Calculated properties

Compound, Symmetry, System, Functional, Remark, Volume [Å³/atom], measured
cubic UCu5, "F-43m, no. 216", -, r²SCAN+SOC, -, 14.0, -
orthorhombic LaRhBi3, "Pbcm, no. 57", -, r²SCAN+rVV10, -, 27.1, -
rhombohedral AcThPt2, "R-3m, no. 166", -, DFT-r2SCAN, -, 27.9, -
orthorhombic CuSc3O6, "Ibca, no. 73", -, DFT-r2SCAN, -, 11.6, -
tetragonal Rh4Pt5, "I4/mmm, no. 139", -, DFT-r2SCAN, -, 14.7, -
rhombohedral Au4B, "R-3m, no. 166", -, DFT-r2SCAN, -, 16.3, -
HfNi6Ge, P-6m2, -, DFT-r2SCAN, -, 11.8, -
tetragonal Gd3HfO, "P-4m2, no. 115", -, DFT-PBEsol, -, 21.9, -
tetragonal diplatinum silicide, -, -, HSEsol, -, 15.0, volume 15.49 Å³/atom (diffraction)
triclinic C22H12Se4, "P-1, no. 2", -, rVV10, -, 11.5, -
rhombohedral BaRh, "R-3m, no. 166", -, r²SCAN+rVV10, -, 35.2, -
monoclinic Cu2ZrTe3, "C2/m, no. 12", -, MACE-MPA-0 (machine-learned potential), -, 25.8, -
hexagonal Nb4GaC2S, "P-6m2, no. 187", -, DFT-r2SCAN, -, 14.1, -
triclinic Sb4As2SeS2, "P-1, no. 2", C2/m ordering, PET-OMAD-S (machine-learned potential), -, 26.3, -
tetragonal Ti2Tl, "I4/mmm, no. 139", -, DFT-r2SCAN, -, 18.6, -
orthorhombic germanium selenide (GeSe), "Pmn2_1, no. 31", -, optB86b-vdW, -, 23.4, GeSe (Pnma): volume 22.91 Å³/atom (diffraction)
orthorhombic NaNCO, "Cmcm, no. 63", at p = 8 GPa, HSE06+D3, -, 11.7, -
rhombohedral MoHg6As7P7, "R3, no. 146", -, r²SCAN+rVV10, -, 23.9, -
rhombohedral ScNiCr2O6, "R3, no. 146", -, MACE-MPA-0 (machine-learned potential), not the ground state, 10.4, -
LiSrTeBr, R-3m, -, r²SCAN+rVV10, -, 31.0, -
rutile VO2, P42/mnm, spins parallel, DFT-r2SCAN, -, 9.8, VO2 (P42/mnm): volume 9.77 Å³/atom (diffraction)
monoclinic Rh3Cu, "C2/m, no. 12", -, DFT-r2SCAN, -, 13.3, -
orthorhombic titanium trialuminide (TiAl3), "Fmmm, no. 69", -, HSEsol, -, 15.4, -
monoclinic Sr2Ca3Ir2, "C2/m, no. 12", -, DFT-r2SCAN, -, 29.3, -